DFT results

Pd3Pt2Zn3 [Immm] by r²SCAN => Pd 4d contribution to N(E_F) in states per eV per Pd atom 0.25, Pt 5d contribution to N(E_F) in states per eV per Pt atom 0.38, Zn 3d contribution to N(E_F) in states per eV per Zn atom 0.009
BaSrTi2O6 [I4mm] by r²SCAN => spontaneous electric polarisation (P_s) 32.4 μC cm⁻², switching energy barrier ΔE (upper limit) 2.1 meV atom⁻¹, upper bound to the double-well depth of the polar distortion 2.1 meV atom⁻¹, upper bound on the theoretical polarization switching field 1.3 MV/cm, total-energy difference E(nonpolar reference) − E(polar) 2.1 meV atom⁻¹
cubic Ga16Pd7Hf6 [Fm-3m], neutral Hf vacancy, under hafnium-rich conditions by r²SCAN => ΔE_f without atomic relaxation 2.84 eV, change in net magnetisation 0.0 μB
wurtzite ZnTe [P63mc], +2.4% biaxial strain in the (10-10) plane, other dimensions held by DD-r²SCANH => calculated minimum vertical band gap 2.226 eV [experiment: ZnTe (P63mc): band gap 2.3 eV (nanostructure, micro-photoluminescence of single nanowires at room temperature)]